At the r2SCAN level, dipalladium silicide (Pd2Si) (space group Pnma) shows a volume per atom of 14.2 Å³/atom. In the lab, Pd2Si (P-62m) shows a volume of 13.94 Å³/atom (diffraction).